Calculated properties

| formula | symmetry | case | method | remark | result | expt. |
|---|---|---|---|---|---|---|
| Br1 Cd1 Sb1 | P2_1/m, No. 11 | - | rVV10 | without LO-TO splitting | highest Γ-point phonon frequency 176 cm-1 | - |
| Cs2 Ir3 Np1 O12 | R-3m, No. 166 | - | DFT (r2SCAN) | - | resistivity–mean free path product along the worst axis 111 ×10⁻¹⁶ Ω m²; current spin polarization 9 % | - |
| Mo3 Ni2 O8 | P6_3mc, No. 186 | - | revPBE | - | length of lattice vector a 5.801 Å; lattice constant c 10.076 Å | a = 5.747, c = 9.863 Å (15 K, neutron powder diffraction) |
| 6H-perovskite Ba3MgSb2O9(11-20) surface | - | - | r2SCAN+rVV10 | - | surface ionization energy 6.11 eV | - |
| ilmenite-type magnesium metastannate | R-3, No. 148 | Mn atom occupying a Sn lattice site, in the growth that favours it most | r2SCAN with HSE06 band edges | - | ΔE_f(q = +1) with the Fermi energy at the VBM -0.49 eV; ΔE_f(q = 0) with the Fermi energy at the VBM 0.42 eV; ΔE_f(q = -1) with the Fermi energy at the VBM 4.20 eV; ΔE_f(q = -2) with the Fermi energy at the VBM 8.75 eV | - |
| CdSe | Fm-3m | Gd substituting for Cd, 1 in 16 | PBEsol+U+SOC | - | DOS near E_F (about ±0.4 eV) 0.068 states/eV per atom; total magnetic moment per cell 6.962 μ_B; highest spin magnetic moment among all atomic sites 6.839 μ_B; maximum absolute site-resolved orbital moment m_orb 0.007 μ_B | - |
| La3 N3 Se2 Si1 | R-3, No. 148 | - | DFT (r2SCAN) | - | V/N 20.9 Å^3/atom | - |
| CmSb5O12 | R-3m, No. 166 | - | r2SCAN shifted to the HSE06 gap | - | refractive index for 589 nm light polarised normal to the c axis 2.05; refractive index n_c at 589 nm 2.04 | - |
| I4 Na2 Pb1 | Cmmm, No. 65 | Li atom occupying a Pb lattice site | r2SCAN+rVV10 with HSE06 band edges | further charges may be stable | E_ZPL (electron capture, initial charge 0) 2.87 eV; d_FC (electron capture, initial charge state 0) 1.06 eV; average phonon energy for electron capture in charge state 0 15 meV; lower bound on the Huang–Rhys factor S for electron capture in charge state 0 70.5; configuration-coordinate crossing-point barrier for electron capture by the 0 charge state 0.78 eV; E_em (radiative e⁻ capture, initial charge 0) 1.82 eV | - |
| Cl3 N1 Nd2 | Pbcn, No. 60 | - | DFT (r2SCAN) | - | mean Bader basin volume V_Bader of Nd 19.0 Å^3; mean Bader basin volume V_Bader of N 16.9 Å^3; mean Bader basin volume V_Bader of Cl 30.2 Å^3 | - |
| hexagonal YGaO3 | P63cm | Te substituting for Ga, 1 in 6 | hybrid DFT (HSE06) | doubtful: it includes the strain energy of another functional's geometry | substitutional energy 4.89 eV | - |
| P3 Se10 Tb12 | R-3m, No. 166 | - | DFT (r2SCAN) | - | lowest plasma energy ħω_p over all polarisations 0.19 eV; E_p,mid/E_p,max of the three principal plasma energies 1; integrated solar absorptance A_sol of an optically flat surface 54 %; luminous transmittance in daylight (200 nm film) 8 %; Q_LSP (−ε′/ε″) at 555 nm 0.00; R at 555 nm 11 % | - |
| Ag2 F8 Pd1 Ru1 | P-1, No. 2 | - | r2SCAN shifted to the HSE06 gap | - | calculated energy difference ΔE (absorption onset minus band gap) 0.01 eV; photon energy at which the direct absorption coefficient reaches 10 μm⁻¹ 2.83 eV; α_dir(589 nm) 0.00 per μm; ideal solar cell efficiency for a 0.5 μm thick absorber with direct absorption only 17.7 % | - |
| In2Al2P3As | Amm2 | - | DFT (r2SCAN) | - | wavenumber of the lowest-lying optical phonon at the Brillouin zone centre (negative if imaginary) 57.73 cm-1; lattice thermal conductivity (κ_xx + κ_yy + κ_zz)/3 at room temperature 28.30 W/m-K; isotopically pure lattice thermal conductivity κ_pure at room temperature, averaged over x, y and z 28.37 W/m-K | - |
| Ge2 Pd6 S1 | P-62m, No. 189 | - | DFT (r2SCAN) | - | ε_1 at 633 nm -5.5; absorptive part ε_2 of the complex permittivity for 633 nm light 24 | - |
| Au2 Mn1 Pd6 | C2/m, No. 12 | - | DFT (r2SCAN) | - | elastic stiffness constant C11 241 GPa; elastic stiffness constant C12 150 GPa; elastic stiffness constant C13 115 GPa; elastic stiffness constant C22 206 GPa; elastic stiffness constant C23 146 GPa; elastic stiffness constant C33 249 GPa | - |